Within DD-r2SCANH, tetragonal K₂CAs₂ (space group #139) is found to have a calculated energy band gap of 2.7 eV.
tetragonal Ca₆SiGeO₂ (space group #123) was studied in HISS, where its calculated energy band gap equals 0.7 eV. Experiment gives Ca6SiGeO2 (alloy, Pnma) a band gap of 0.84 eV (diffuse reflectance).
Within r2SCAN, La3Rh4Si4 (space group Immm) is found to have a calculated energy band gap of 0.0 eV.
Ca2MgSn2S5 (space group R-3m) was studied in r2SCAN+rVV10, where its calculated energy band gap equals 1.5 eV.